Computed values

Q: What does hybrid DFT (HSE06) give for CsCoCl3 (space group P63/mmc)?
A: The magnitude of the largest Co magnetic moment within atomic spheres is 2.68 Bohr magnetons.
Experiment gives it an ordered moment of 3.11 μB (for Co, extrapolated to 0 K, by neutron diffraction, on a single crystal).

Task: estimate the r²SCAN+rVV10 with HSE06 band edges result for the zinc telluride (110)/cubic zirconia (110) interface, coincidence cell 2.
Answer: valence-band offset (film minus the substrate) 2.47 eV and conduction-band offset (film minus the substrate) -0.493 eV

Q: What does DFT (r2SCAN) give for RuTa3 (space group P4/mmm) (partner: MgO(001), face: (0 0 1))?
A: The r²SCAN work of adhesion Wad with MgO(001) is 0.67 J/m².

Task: estimate the DFT (r2SCAN) result for NaInO2 (space group R-3m) (remark: without LO-TO splitting).
Answer: highest phonon wavenumber at q = 0 (without LO–TO splitting) 494 cm^-1

Task: estimate the DFT (r2SCAN) result for the (10-11) surface of Mg3Au (space group P-3c1) (ending in Mg over MgAu).
Answer: electron work function 3.63 eV

Task: estimate the hybrid DFT (HSE06) result for Ga-site S in amorphous Ga40O60 (at.%) (remark: this method missed its lab check; a learned potential made the glass; only 2 of 6 sites gave a value).
Answer: standard deviation of the vertical +1 → +2 trap level above the valence band edge, taken over sites 0.34 eV

Task: estimate the DFT (PBEsol) result for Sn2Cu3Co3 (space group Pmmm) (+2% uniaxial strain along [010]).
Answer: magnetic moment 0.19 Bohr magnetons per atom

Task: estimate the r²SCAN+U+rVV10 result for NaFe2Cl8 (space group C2/m).
Answer: Na-site Vzz -0.22 ×10²¹ V/m², EFG asymmetry parameter η at the Na site 0.13, absolute value of the nuclear quadrupole coupling constant of sodium 0.563 MHz, maximum sodium nuclear quadrupole resonance (NQR) frequency 0.282 MHz, Fe-site Vzz 4.44 ×10²¹ V/m² and EFG asymmetry parameter η at the Fe site 0.26

Q: What does r²SCAN+U give for Cu5GaGe5BO18 (space group P1)?
A: The ρ is 3.59 g/cm³ and the energy relative to competing phases is 109 meV per atom.

Q: What does r²SCAN shifted to the HSE06 gap give for MoSnCa2O6 (space group P2_1/c)?
A: The theoretical offset of the absorption onset above the band gap is 0.12 eV, the E_onset (direct absorption, α = 10/μm) is 1.94 eV, the direct optical absorption coefficient α at λ = 589 nm is 24 per μm and the maximum theoretical PV efficiency for a 0.5-micrometer-thick absorber (direct absorption only) is 16.6 %.

Task: estimate the r²SCAN+rVV10 result for Ge(BF4)2 (space group C2/m).
Answer: Ge 4s orbital occupancy per atom 1.9, centre of gravity of the occupied Ge 4s states with respect to the top of the valence band -3.58 eV, Ge 4p orbital occupancy per atom 0.7, centre of gravity of the occupied Ge 4p states with respect to the top of the valence band -3.94 eV, B 2p orbital occupancy per atom 0.8 and centre of gravity of the occupied B 2p states with respect to the top of the valence band -5.03 eV

Task: estimate the PET-MAD-S 1.6 (machine-learned potential) result for Pb2Mg2SnSe5 (space group R3m).
Answer: compression modulus 54 GPa

Task: estimate the r²SCAN+U shifted to the HSE06 gap result for MoSr2Li3O6 (space group C2/m).
Answer: theoretical offset of the absorption onset above the band gap 0.22 eV, E_onset (direct absorption, α = 10/μm) 3.87 eV, direct optical absorption coefficient α at λ = 589 nm 1.1 per μm and maximum theoretical PV efficiency for a 0.5-micrometer-thick absorber (direct absorption only) 4.6 %

Q: What does r²SCAN+U give for ZnMn3P4O14 (space group P2_1/c)?
A: The volume is 11.3 Å³/atom.

Task: estimate the DFT (r2SCAN) result for WIn4O5 (space group C2/m).
Answer: formation energy from the elements -1.46 eV/atom

Q: What does mBEEF give for SnAsS3 (space group R-3)?
A: The hole effective mass (harmonic mean over directions) is 0.792 m₀.